DFT results

At the DFT-PBE level, Ni3S4 (space group Fd-3m, no. 227) shows an average volume per atom of 15.1 A^3/atom. Experiment gives it a volume of 16.05 Å³/atom (diffraction).

According to DFT-PBE, In2ScN3 (space group P-3m1, no. 164) has a theoretical min. direct gap of 1.063 eV.

At the rev-vdW-DF2 level, graphite (C) (space group P63/mmc) (+2.4% biaxial strain in the (0001) plane) shows a strain along the (0001) plane normal of 0.410 %.

At the r²SCAN+D3(BJ) level, a 2D sheet of ZnI2 (space group P4_2/nmc, no. 137) (1L) shows a cleavage energy of 0.20 J/m².

According to DFT-PBE, LuNiP (space group P-6m2, no. 187) has an average volume per atom of 16.2 A^3/atom.

At the DFT-r2SCAN level, MgGeN2 (space group R3m) (remark: doubtful: it includes the strain energy of another functional's geometry) shows a heat of formation of -0.49 eV per atom.

At the r²SCAN+rVV10 level, Li2Mn2AlP3 (space group Imm2, no. 44) shows an average volume per atom of 17.2 A^3/atom.

According to r²SCAN+rVV10, Fr2CeI4Br2 (space group C2/m, no. 12) has a net magnetic moment μ of 0.00 μB/atom.

According to DFT (LDA), orthorhombic NiGe (space group Pnma, no. 62) (ε = -1.5% along [001], all other strain components zero) has a DOS within ~0.2 eV of E_F of 0.276 states/eV per atom, an E_strain of 2.032 meV per atom and a uniaxial normal stress (compression negative) of -3.185 GPa.

At the DFT-r2SCAN level, Ba2NiAs2 (space group Ibam, no. 72) shows an average volume per atom of 29.1 A^3/atom.

According to DFT-r2SCAN, Ca2PbO4 (space group Pbam) has an electron effective mass of 0.41 m_e.

At the DFT-PBEsol level, SiC (space group P3m1, no. 156) (ε_[1-100] = -1%, uniaxial) shows a lattice parameter along the a axis of 3.062 angstrom, a cell parameter along the c axis of 7.843 angstrom, a density of 3.118 g/cc, an average nearest-neighbour interatomic distance of 1.792 angstrom, a shortest Si–neighbor distance in the first coordination shell of 1.881 angstrom and a largest Si–ligand distance in the first coordination shell of 1.899 angstrom. In the lab, unstrained SiC (phase not stated) shows a density of 3.21 g/cm³ (pore-free).

At the LAK level, Ca2TiNbO6 (space group P4/mmm, no. 123) shows a theoretical energy band gap of 0.00 eV.

According to r²SCAN+D4, (SBr3)(BBr4) (space group R3m, no. 160) has a density of 3.30 g/cc and an E_hull (compound itself excluded from the hull) of 74 meV per atom.

At the DFT-r2SCAN level, LiNpN2 (space group I4_1/amd, no. 141) shows a density of 8.68 g/cc, a cohesive energy of 5.15 eV per atom and a total DOS at the Fermi energy of 0.36 per eV per atom.

According to RPBE, CdAs2 (space group I4_122, no. 98) (-0.8% equibiaxial strain in (001)) (remark: doubtful: the gap is so narrow that the bands may be crossed or inverted) has a theoretical energy band gap of 0.11 eV. In experiments on unstrained CdAs2 (I4122), the band gap is 1.0 eV (298 K).

At the DFT-PBEsol level, ScAuAl (space group P63mc) shows a theoretical energy band gap of 0.00 eV.

At the DFT-r2SCAN level, Mg2Mo3O8 (space group R3m, no. 160) shows an average volume per atom of 11.3 A^3/atom. As measured, Mg2Mo3O8 (P63mc) has a volume of 10.93 Å³/atom (293 K, diffraction).

According to MACE-MPA-0 (machine-learned potential), fluorite-type AuAl2 (at p = 7.5 GPa) has an average volume per atom of 17.5 A^3/atom. When AuAl2 (Fm-3m) at ambient pressure is measured, the volume is 18.00 Å³/atom (diffraction).

According to DFT-HSE06, Na2CoO3 (space group C2/m, no. 12) has a net magnetic moment μ of 0.00 μB/atom.

According to Boltzmann equation in r²SCAN, Rb6Cd8O11 (space group C2/c) (temperature: 300) has a mode-averaged phonon linewidth normalized by frequency at 300 K with the r2SCAN meta-GGA of 4.7 % and a proportion of the phonon thermal conductivity due to interband tunnelling at 300 K in r2SCAN of 44 %.

According to DFT-r2SCAN, RbAlF4 (space group P4/mmm, no. 123) has a density of 3.73 g/cc, an E_hull (compound itself excluded from the hull) of -16 meV per atom and a cohesive energy of 4.96 eV per atom.

According to r²SCAN, from the optical spectrum, Mg2Si (space group Pnma, no. 62) has a plasma frequency of the conduction electrons of 2.24 eV.

According to r²SCAN+rVV10, NaTlHPO3 (space group C2, no. 5) has a heat of formation of -1.73 eV per atom.

According to DFT-PBEsol, rutile IrO2 has an incompressibility of 301 GPa.

According to DFT-r2SCAN, Cd5(BO3)3F (space group Cm, no. 8) has a theoretical energy band gap of 2.26 eV.

At the DFT-HSE06 level, NaMnF3 (space group P1) shows a net magnetic moment μ of 0.67 μB/atom.

According to DFT-r2SCAN, Co2Al9 (space group P21/c) has a heat of formation of -0.28 eV per atom. In the lab, Co2Al9 (P21/c) shows a formation enthalpy of -330 kJ/mol.

At the the Bethe-Salpeter equation (on r²SCAN's bands) level, RbBH4 (space group P4_2/nmc, no. 137) (gap: G0W0) shows a lowest singlet exciton binding energy from the Bethe–Salpeter equation of 1.488 eV, an energy offset ΔE of the lowest optically bright exciton from the lowest singlet state of 46 meV, an energy difference ΔE between the first non-dark singlet state and the lowest singlet state of 46 meV, a total oscillator strength per unit volume of the lowest-energy bright exciton of 2.38 per nm³, a f_osc (first bright exciton, optimal polarization) of 3.6 per nm³ and an exciton singlet–triplet splitting of 477.8 meV.

According to DFT-r2SCAN, CsVMoO6 (space group Ima2, no. 46) (remark: without LO-TO splitting) has a highest phonon wavenumber at q = 0 (without LO–TO splitting) of 947 1/cm.

According to DFT-PBE, the (112) surface plane of BaNiSn3 (space group I4mm, no. 107) (treated as non-magnetic) has a surface energy of 0.58 J/m².

At the DFT-PBEsol level, Sc2GaN3 (space group Immm, no. 71) shows an average volume per atom of 10.6 A^3/atom.